IrSn3S [C2/c], 119Sn Mössbauer spectrum | r2SCAN | mean IS (vs. CaSnO3 or SnO2) 2.33 mm/s
Cs3RbV2Br9 [C2/m] | r²SCAN+U+rVV10 | V quadrupolar coupling constant C_Q (absolute value) 4.46 MHz | frequency of the uppermost V NQR line 0.953 MHz
Pn-3m SiC2N4(111) on Pnnm FeP2(010) | r²SCAN+rVV10 | d_min (film–substrate) 1.67 Å
Ag4Zn [Immm] | LDA | lowest optical phonon frequency at Γ (imaginary shown as negative) 51.38 cm⁻¹
CrB-type MoB, -0.5% biaxial strain in the (100) plane | r2SCAN | length of lattice vector a 3.157 Å | cell length b 8.453 Å | c 3.068 Å | density ρ 8.660 g/cm³ | average distance from each atom to its closest neighbor 2.077 Å | min. B–1NN distance 1.839 Å [expt.: MoB (Cmcm): a = 3.142, b = 8.496, c = 3.072 Å (on the paper's own axes); unstrained MoB (β, Cmcm): density 8.4 g/cm³]
Sc4As2Se3 [Immm] | HSE06 | calculated energy band gap 0.2 eV
MgBeSn2As4 [I-4] | r²SCAN+rVV10 | C11 88.4 GPa | C12 47.8 GPa | C13 46.8 GPa | C33 97.7 GPa | C44 42.9 GPa | C66 43.7 GPa
Sr2LaSbO6 [P21/c], at 600 K | r2SCAN | κ_L along a in a single 100 nm grain 1.3 W/(m K) | phonon thermal conductivity in the b direction inside one 100 nm grain 1.2 W/(m K) | c-axis κ_ph within one 100 nm crystallite 1.2 W/(m K)
B20 CoSi [P213], -1.5% uniaxial strain along [111] | PBEsol+DMFT | max. long-lived d moment (PM state) 0.065 μB | maximum equal-time d-shell moment 1.312 μB | quasiparticle mass enhancement factor m*/m_b 1.270
Co2Al2Si [P-3m1] | r2SCAN | median phonon energy weighted by contribution to the resistivity at 77 K 23 meV
P63/mmc C(0001) on Fd-3m Bi2Ir2O7(111) | r²SCAN+rVV10 | W_sep 0.502 J/m^2 | d_min (film–substrate) 2.90 Å | interfacial contact potential 0.313 eV
BeCd2Te2Se [Cm] | HSE12 | calculated E_g (direct) 1.908 eV